Q: What does r²SCAN give for ScMgRh4Al2 in P4/mmm?
A: The imaginary dielectric function ε2(633 nm) is 21.

Task: estimate the r²SCAN result for the Mn₃Sn(311) surface in Fm3̄m.
Answer: WF 3.83 eV

Task: estimate the r²SCAN result for Na₆BaHg₂ in P4/mmm.
Answer: absorption cross section per unit volume of a small sphere in water from 400 to 700 nm 102 μm²/μm³ and absorption cross section per unit volume of a small sphere in water from 700 to 1350 nm 2.8 μm²/μm³

Task: estimate the PET-MAD-S 1.6 (machine-learned potential) result for SrCa3Ir2Ag2N2 in Pmma.
Answer: Hill shear modulus 36.50 GPa, Young's modulus (Voigt–Reuss–Hill average) 94.24 GPa, ω_max(Γ) of the simulation cell 808.5 cm-1, total-energy difference E − E(ordered Fmmm) -3.836 meV per atom, νH 0.291 and longitudinal sound velocity vl (polycrystalline) 4.275 km s⁻¹

Task: estimate the r2SCAN+rVV10 shifted to the HSE06 gap result for C₁₄H₁₁FN₂O₃ in Cc.
Answer: n(589 nm) at 22° from the a axis 1.58, refractive index at 589 nm for light polarized along b 2.03 and principal refractive index at 589 nm (axis inclined 22° to c) 3.11

Task: estimate the r2SCAN+rVV10 result for the (010) surface of CoAsS in Pca21 (5.5 Å film).
Answer: surface energy σ 1.55 J/m2

Q: What does GGA-PBEsol give for BeHg6Te7 in R3m?
A: The elastic stiffness c44 is 13.73 GPa, the νH is 0.349, the longitudinal sound velocity vl (polycrystalline) is 2.872 km s⁻¹, the aggregate shear-wave velocity VS is 1.383 km s⁻¹ and the elastic-constant Debye temperature TD is 144.7 K.

Task: estimate the HSE06 + SOC result for holes in the valence band of Cu₂HfTe₃ in C2/m.
Answer: S (900 K, doping 1e+18 cm⁻³) 55 μV K⁻¹, S (900 K, doping 1e+19 cm⁻³) 212 μV K⁻¹, S (900 K, doping 1e+20 cm⁻³) 163 μV K⁻¹ and S (900 K, doping 1e+21 cm⁻³) 72 μV K⁻¹

Q: What does r²SCAN give for a dilute P impurity in TaPd in P4/nmm (remark: it replaces Pd)?
A: The enthalpy of solution at saturation is 1.84 eV and the misfit volume ΔV is -0.8 Å³ per solute atom.

Task: estimate the r²SCAN result for V₃Mn₃Si₂ in R32.
Answer: free-carrier plasma energy without interband screening 3.41 eV, minimum Drude plasma frequency over polarization directions 3.20 eV, lowest plasmon energy 20.73 eV, solar-weighted absorptance of an optically thick sample 41 %, visible transmittance T_vis at a film thickness of 10 nm 14 % and hyperbolic bandwidth 0.00 eV

Task: estimate the DFT-LDA result for AgCuIn₂Se₄ in I4̄2m.
Answer: calculated band-gap energy 0.00 eV
Experiment gives AgCuIn2Se4 (alloy, I-42d) a band gap of 1.09 eV (film, 300 K, optical transmission).

Task: estimate the r2SCAN+rVV10 result for AgAlSiSe₄ in I4̄ (600 K).
Answer: ω at 50% κph accumulation 27 cm-1 and ω at 90% κph accumulation 106 cm-1

Q: What does r2SCAN+U give for PdPuO4 in P21/c?
A: The convex hull distance ΔE_hull is 164 meV per atom and the mass density is 8.57 g/cm^3.

Task: estimate the r2SCAN+rVV10 with HSE06 band edges result for trigonal CaI₂ (0001) with an orthorhombic InS (100) overlayer, coincidence cell 2.
Answer: valence-band edge of InS above that of CaI₂ -0.378 eV and conduction-band edge of InS above that of CaI₂ -2.77 eV

Q: What does r²SCAN give for Li4Hg in I4/m?
A: The absorption cross section per unit volume of a small sphere in water from 400 to 700 nm is 44 μm²/μm³ and the absorption cross section per unit volume of a small sphere in water from 700 to 1350 nm is 2.7 μm²/μm³.

Q: What does HSE06 + SOC give for holes in the valence band of Ag₃CrO₄F in P4̄3m?
A: The maximum S²σ/τ at 300 K is 15 ×10¹⁰ W/(m K² s), the maximum S²σ/τ at 600 K is 33 ×10¹⁰ W/(m K² s) and the maximum S²σ/τ at 900 K is 44 ×10¹⁰ W/(m K² s).

Q: What does the study of a defect (r2SCAN, against HSE06's band edges) give for W on Ge's site in ZnBeGe2N4 in I-4?
A: The energy of formation of the defect with the Fermi energy at the gap centre, in the growth limit that favours it is 1.86 eV and the E_form (lowest-energy defect site, midgap EF, growth conditions favouring the defect) is 1.85 eV.

Q: What does HSE give for LaAc₂NpO₈ in P2/m?
A: The calculated smallest direct band-gap energy Eg,dir is 2.31 eV, the bandgap calculated with spin–orbit coupling (SOC) is 1.91 eV and the calculated lowest direct energy gap with spin–orbit effects is 2.10 eV.

Q: What does r²SCAN give for MgZrHg2 in P4/mmm?
A: The electronic DOS at the Fermi energy is 0.53 per eV per atom.

Q: What does r2SCAN+rVV10 give for AgBr2Cl6 in C2/c?
A: The convex hull distance ΔE_hull is 43 meV per atom, the cohesive energy of the solid is 1.81 eV per atom and the mass density is 2.86 g/cm^3.

Task: estimate the r²SCAN result for the Ca₄Mg₃Ag(001) surface in P4/mmm (outermost layer Ca, subsurface Mg, Ca, Mg, Ca and Ag).
Answer: WF 2.91 eV

Q: What does r²SCAN give for NaGd₃Ti₂Sb₂O₁₄ in C2/m?
A: The electron band mass is 2.30 mₑ.

Task: estimate the DFT-LDA result for ScBN2 in R3m.
Answer: electron band mass 1.46 mₑ

Task: estimate the revTPSS result for FeB-type YNi.
Answer: formation energy per atom -0.35 eV per atom

Task: estimate the PET-OMat-S (machine-learned potential) result for Co₅In₂Ni in R3m (ε_biax = +2% in the (101̄0) plane).
Answer: strain energy per atom 5.398 meV per atom and average in-plane stress (σxx + σyy)/2 (tensile > 0) 3.111 GPa

Q: What does r²SCAN give for Ba₃Au₂Zn in Pnma?
A: The Ba 5p orbital occupancy per atom is 6.0, the barycentre of the filled part of the Ba 5p band referenced to the Fermi energy is -14.39 eV, the Au 5d orbital occupancy per atom is 9.8, the barycentre of the filled part of the Au 5d band referenced to the Fermi energy is -4.62 eV, the Zn 3d orbital occupancy per atom is 10 and the barycentre of the filled part of the Zn 3d band referenced to the Fermi energy is -7.55 eV.

Task: estimate the HSE result for U₂BiN₂ in I4/mmm (ε_biax = +0.8% in the (001) plane).
Answer: magnetic moment 0.69 μB/atom

Task: estimate the r2SCAN+rVV10 result for Sr₈PtBi₅ in I4̄.
Answer: DOS(EF) (with SOC) 0.42 per eV per atom

Task: estimate the HSE result for Sr₉Co₂Mn₅O₂₁ in C2/c.
Answer: largest absolute integrated magnetization in any Co atomic sphere 2.61 μ_B and largest absolute integrated magnetization in any Mn atomic sphere 2.57 μ_B

Q: What does rVV10 give for C₆H₆Br₂As₂O in P1̄ (remark: doubtful)?
A: The cell length a is 7.313 angstrom.

Q: What does r2SCAN+rVV10 give for Nb2PtSe2S4 in C2/m?
A: The free-carrier plasma energy without interband screening is 2.38 eV, the minimum Drude plasma frequency over polarization directions is 0.35 eV, the lowest plasmon energy is 21.57 eV, the solar-weighted absorptance of an optically thick sample is 64 %, the visible transmittance T_vis at a film thickness of 10 nm is 45 % and the hyperbolic bandwidth is 0.73 eV.

Task: estimate the HSE06 + SOC result for CB electrons in Bi₂(CO₃)₃ (dibismuth tricarbonate) in I2₁3.
Answer: S (900 K, doping 1e+18 cm⁻³) -751 μV K⁻¹, S (900 K, doping 1e+19 cm⁻³) -552 μV K⁻¹, S (900 K, doping 1e+20 cm⁻³) -354 μV K⁻¹ and S (900 K, doping 1e+21 cm⁻³) -161 μV K⁻¹